{"compound": "Rh3NiV2", "space_group": "#65", "method": "r2SCAN + SOC", "orbital moments (spins along c, V) [μB]": -0.002, "orbital moments (spins along c, Ni) [μB]": 0.023, "orbital moments (spins along a, V) [μB]": -0.005, "orbital moments (spins along a, Ni) [μB]": 0.019}
{"compound": "In2PdLa8", "space_group": "#71", "method": "r2SCAN", "volume [Å³/atom]": 32.0}
{"compound": "Ga3ZnIr2Ca2", "space_group": "#8", "method": "r2SCAN", "electrons per atom (filled shells, Ir 5d)": 8.4, "band centre from the Fermi level (filled shells, Ir 5d) [eV]": -2.58, "electrons per atom (filled shells, Zn 3d)": 10, "band centre from the Fermi level (filled shells, Zn 3d) [eV]": -7.25, "electrons per atom (filled shells, Ga 4s)": 1.3, "band centre from the Fermi level (filled shells, Ga 4s) [eV]": -6.57}
{"compound": "Pm-3m NbRh3(111) on I41/amd SrCu2O2(100)", "method": "r2SCAN+rVV10", "remark": "this method failed a lab check: work of separation", "work of separation [J/m²]": 2.11}
{"compound": "Li2Sr3Si2", "space_group": "Pbcm", "method": "r2SCAN + SOC", "valence spin splitting [meV]": 0.00, "valence spin splitting coefficient α [eV Å]": 0.00, "conduction spin splitting [meV]": 0.00, "conduction spin splitting coefficient α [eV Å]": 0.00}
{"compound": "SnBa2Te3", "space_group": "#15", "system": "valence-band holes", "method": "HSE06 + SOC", "highest power factor over relaxation time (300 K) [×10¹⁰ W/(m K² s)]": 19, "highest power factor over relaxation time (600 K) [×10¹⁰ W/(m K² s)]": 24, "highest power factor over relaxation time (900 K) [×10¹⁰ W/(m K² s)]": 23}
{"compound": "InCdBr3", "space_group": "#62", "method": "MACE-MPA-0 (machine-learned potential)", "energy of formation [eV/atom]": -0.95}
{"compound": "NiRaAtO6", "space_group": "#5", "method": "r2SCAN+U", "hole mass (at 4° from [10−1]) [m_e]": 3.3, "hole mass (at 3° from [101]) [m_e]": 6.9, "hole mass (along b) [m_e]": 7.0}
{"compound": "digallium pentatelluride", "space_group": "#87", "system": "Ge_Te (4-fold site), 1 out of 20", "method": "HSE06", "computed widest gap near the Fermi level [eV]": 1.406, "computed gap between filled and empty levels [eV]": 1.406, "measured": "Ga2Te5 (I4/m): smallest direct gap = 1.36 eV (film, optical absorption corrected for scattering)"}
{"compound": "Pt3Ag2Cu2", "space_group": "C2/m", "method": "PBEsol", "lowest optical phonon at the zone centre (negative if imaginary) [cm⁻¹]": 80.12}
{"compound": "NaHTe", "space_group": "#11", "method": "PBEsol", "energy of formation [eV/atom]": -0.37}
{"compound": "LiIrGa2", "space_group": "Fm-3m", "method": "r2SCAN", "shear modulus [GPa]": 42.6, "Young's modulus [GPa]": 116, "Poisson ratio": 0.36, "density [g/cm³]": 10.3, "hydrostatic bulk modulus [GPa]": 142, "universal anisotropy index": 7.5}
{"compound": "CsY2TlTe4", "space_group": "P-6m2", "system": "+1.2% biaxial strain in the (0001) plane", "method": "r2SCAN", "hole mass (harmonic mean over directions) [m_e]": 0.661, "energy relative to the unstrained cell [meV/atom]": 1.837, "mean in-plane stress, positive in tension [GPa]": 0.671}
{"compound": "Al2Co2IrFeTi2", "space_group": "#115", "method": "PBEsol+SOC", "computed band gap [eV]": 0.00}
{"compound": "calcium monotelluride", "space_group": "#194", "system": "uniaxial strain ∥ [1-100]: +1%", "method": "HSE06", "computed band gap [eV]": 2.45, "measured": "unstrained CaTe (Fm-3m): optical gap = 4.1 eV"}
{"compound": "TaNb5As2P4", "space_group": "Cm", "system": "neutral O interstitial, 36-atom cell", "method": "HSE06", "density of states within about 0.4 eV of the Fermi level [states/eV per atom]": 0.177}
{"compound": "Ga2TeS2", "space_group": "#9", "system": "Te_Ga, 4a site (0, 0.07, 0), most favorable growth conditions for the defect", "method": "r2SCAN+rVV10 with HSE06 band edges", "formation energy with Fermi level at valence band top (charge +3) [eV]": 1.20, "formation energy with Fermi level at valence band top (charge +1) [eV]": 1.24, "formation energy with Fermi level at valence band top (charge 0) [eV]": 2.41, "formation energy with Fermi level at valence band top (charge -1) [eV]": 3.70, "formation energy with Fermi level at valence band top (charge -2) [eV]": 5.71}
{"compound": "silver monoiodide", "space_group": "#216", "method": "HSEsol", "lattice constant a [Å]": 6.495, "measured": "a = 6.473 Å (sphalerite, 298 K)"}
{"compound": "hexagonal lanthanum sesquioxide", "system": "N interstitial migration, 3- charge state", "method": "HSE06", "remark": "this method missed its lab check", "migration barrier (within the (0 0 1) plane) [eV]": 1.00}
{"compound": "GaNb3CN", "space_group": "#164", "method": "r2SCAN", "permittivity at 633 nm (ε1)": -2.3, "permittivity at 633 nm (ε2)": 33}
{"compound": "MgF2(101) (P42/mnm) grown on As2SO6(001) (P21212)", "method": "r2SCAN+rVV10", "work of separation [J/m²]": 0.501, "shortest distance across [Å]": 2.15, "interface dipole [eV]": 0.416}
{"compound": "Hf2SnPtTe8", "space_group": "P3m1", "method": "rVV10", "volume [Å³/atom]": 30.9}
{"compound": "α-calcium pentafluoroaluminate", "method": "r2SCAN+U, scaled to measurement", "energy of Mn²⁺'s emission from r2SCAN+U [eV]": 2.37}
{"compound": "Ga2InAg", "space_group": "#11", "method": "r2SCAN", "plasma frequency [eV]": 7.39, "rms Fermi velocity [×10⁵ m/s]": 11.3, "resistivity times mean free path [×10⁻¹⁶ Ω m²]": 10.6, "lowest plasma frequency [eV]": 6.80, "highest plasma frequency [eV]": 7.92, "resistivity times mean free path along best axis [×10⁻¹⁶ Ω m²]": 9.72}